Computed values

compound  space group  system  theory  result  experiment
LiS8  C2/m  -  r2SCAN+D3(BJ)  volume per atom 20.6 Å³/atom  -
KYS2  P-3m1  -  r2SCAN meta-GGA  volume per atom 26.3 Å³/atom  KYS2 (R-3m): volume 25.54 Å³/atom (293 K, diffraction)
Sm2CoScO6  P21/c  -  r2SCAN meta-GGA  ΔHf -3.19 eV/atom  -
Cs2HgNbBr6  R-3m  -  r2SCAN+rVV10  formation energy relative to the convex hull 115 meV atom⁻¹; cohesive energy per atom 3.11 eV/atom; crystallographic density Dx 4.07 g/cm³; ΔEf with SOC -1.307 eV/atom  -
Sc2MnTiO6  R3  -  r2SCAN meta-GGA  ΔHf -3.35 eV/atom  -
rock-salt SrTe  Fm-3m  -  r2SCAN+rVV10  wavenumber shift per unit pressure of the highest-lying mode 6.8 cm-1/GPa; Grüneisen constant of the highest-frequency vibration 2.10; min. Grüneisen γ (modes ≥ 50 cm-1) 2.1; volumetric elastic modulus 37 GPa  bulk modulus 40 GPa
Bi2OS2  -  nanosheet  HSE06 hybrid DFT  ionization potential 5.86 eV  -
Sc3Mg2Ru  Cmmm  -  r2SCAN meta-GGA  ε2 at 0.5 eV excluding the intraband (Drude) term 79; ε2 at 0.75 eV excluding the intraband (Drude) term 52; ε2 at 1 eV excluding the intraband (Drude) term 28; ε2 at 1.25 eV excluding the intraband (Drude) term 20; ε2 at 1.5 eV excluding the intraband (Drude) term 22; ε2 at 2 eV excluding the intraband (Drude) term 21  -